Calculated properties

Formula	Symmetry	Case	Method	Remark	Result	expt.
Cs2PuO2(OH)2	P-1	-	r2SCAN	-	VB effective density of states at 300 K 7.7e+20 cm⁻³; energy separation to the next valence band of the same spin 0.16 eV; splitting between the highest spin-up and highest spin-down valence states 1.94 eV	-
sinoite (N2OSi2)	-	hydrogen–vacancy complex (H_{i}–V_{Si})	r2SCAN	the host may rearrange around v_Si–H_i(+1); the host may rearrange around v_Si–H_i(-1)	ε(+/-) − E_v 1.26 eV	-
monoclinic Br2I2K2Mn	C2/m	-	r2SCAN+U+rVV10	-	energy separation to the next valence band of the same spin 0.14 eV	-
orthorhombic Sc4YZr	Amm2	-	PBEsol	-	ΔH_f 0.01 eV atom⁻¹	-
monoclinic NaSi	C2/c	-	r2SCAN	-	elastic tensor component C46 2.0 GPa	-
a-C:H (43 at.% H, density 2.481 g/cm³)	-	-	r2SCAN+rVV10	a learned potential made the glass; the glass is under strong stress	harmonic c_V at 100 K 0.0953 J/g·K; harmonic c_V at 150 K 0.232 J/g·K; harmonic c_V at 200 K 0.402 J/g·K; harmonic c_V at 250 K 0.592 J/g·K; harmonic c_V at 300 K 0.796 J/g·K; harmonic c_V at 400 K 1.20 J/g·K	-
trigonal Ba3O9Sn2Zr	P-3m1	-	r2SCAN + spin-orbit coupling	-	valence-band spin-splitting energy 0.00 meV; k-linear spin-splitting coefficient of the valence band 0.00 eV Å; conduction-band spin splitting 0.00 meV; spin-splitting coefficient α for conduction electrons 0.00 eV Å	-
monoclinic As2Co	P2_1/c	-	r2SCAN	-	cell volume per atom 15.3 Å³/atom	volume 15.42 Å³/atom (diffraction)
monoclinic CoK2O6Pt2	C2/m	-	HSE06	-	computed band gap 3.11 eV	-
triclinic Ag3O8Pd3Rh	P-1	-	HSE06	-	largest absolute integrated magnetization in any Pd atomic sphere 0.57 μ_B; largest absolute integrated magnetization in any O atomic sphere 0.13 μ_B	-
hexagonal Ge2IrMg4Ru	P-6m2	-	r2SCAN	-	ruthenium 4d density of states at the Fermi energy per eV per ruthenium atom 1.02; iridium 5d density of states at the Fermi energy per eV per iridium atom 0.56; germanium 4s density of states at the Fermi energy per eV per germanium atom 0.043; germanium 4p density of states at the Fermi energy per eV per germanium atom 0.58	-
monoclinic CoFeSi2	Cm	-	r2SCAN	-	D(E_F) 0.40 per eV per atom	-